First-principles data

Rb2Sb3 (Fmmm, no. 69) was studied in r2SCAN+rVV10, where its volume equals 41.5 Å³ per atom. Within SevenNet-l3i5 (machine-learned potential), hexagonal Gd2O3 (P-3m1, no. 164) is found to have a volume of 14.5 Å³ per atom. In the lab, Gd2O3 (Ia-3) shows a volume of 15.70 Å³/atom (diffraction). AgZnGaS3 (Cm) was studied in HSE06+D3, where its volume equals 20.3 Å³ per atom. TlBi4F13 (I-4, no. 82) was studied in DFT (r2SCAN), where its volume equals 14.9 Å³ per atom.